Calculated properties

In experiments on BeAl2O4 (Pnma), the shear modulus is 160 GPa (single crystal, aggregate average of measured single-crystal elastic constants), the Young's modulus is 446 GPa and the Poisson's ratio is 0.3. At the LAK level, orthorhombic beryllium aluminate (space group #62) shows an isotropic shear modulus of 166 GPa, an isotropic Young's modulus of 403 GPa, an isotropic Poisson's ratio of 0.215, an elastic constant C11 of 448 GPa, an elastic constant C12 of 124 GPa and an elastic constant C13 of 106 GPa. Experiment gives CdS (P63mc) a Young's modulus of 42 GPa and a Poisson's ratio of 0.364 (isotropic average of measured elastic constants). Experiment gives CdS (hexagonal, P63mc) a shear modulus of 15 GPa (polycrystal, 293 K). At the r2SCANh level, zinc-blende cadmium sulphide shows an isotropic shear modulus of 17.5 GPa, an isotropic Young's modulus of 47.9 GPa, an isotropic Poisson's ratio of 0.371, an elastic constant C11 of 74.6 GPa, an elastic constant C12 of 55.5 GPa and an elastic constant C13 of 55.5 GPa. As measured, B4C (B4C type, R-3m) has a shear modulus of 184 GPa. As measured, B4C (R-3m) has a Young's modulus of 448 GPa (ceramic, hot pressed) and a Poisson's ratio of 0.188 (ceramic, 298 K, hot-pressed, 97% purity, about 99% dense, unstressed, ultrasonic pulse-echo). At the MS2 level, B4C (space group Cm) shows an isotropic shear modulus of 215 GPa, an isotropic Young's modulus of 502 GPa and an isotropic Poisson's ratio of 0.168. According to GGA-PBE, kosmochlor (NaCrSi₂O₆) has an isotropic shear modulus of 70.6 GPa, an isotropic Young's modulus of 177 GPa, an isotropic Poisson's ratio of 0.250, an elastic constant C11 of 204 GPa, an elastic constant C12 of 84.5 GPa and an elastic constant C13 of 54.4 GPa. At the SCAN level, ReO3-type scandium fluoride shows an isotropic shear modulus of 46.3 GPa, an isotropic Young's modulus of 121 GPa, an isotropic Poisson's ratio of 0.305 and an elastic constant C11 of 275 GPa. As measured, SrCl2 (Fm-3m) has a shear modulus of 14.69 GPa (fluorite, 300 K, Hill average from single-crystal constants, resonance), a Poisson's ratio of 0.313 (fluorite, single crystal, 300 K, isotropic Hill average from single-crystal elastic constants, ultrasonic pulse), a C12 of 16 GPa (fluorite, single crystal, 300 K, ultrasonic) and a C44 of 9.72 GPa (195 K, ultrasonic pulse echo). According to r²SCAN, fluorite-type strontium chloride has an isotropic shear modulus of 14.8 GPa, an isotropic Young's modulus of 39.2 GPa, an isotropic Poisson's ratio of 0.327, an elastic constant C12 of 19.5 GPa, an elastic constant C13 of 19.5 GPa and an elastic constant C44 of 9.6 GPa.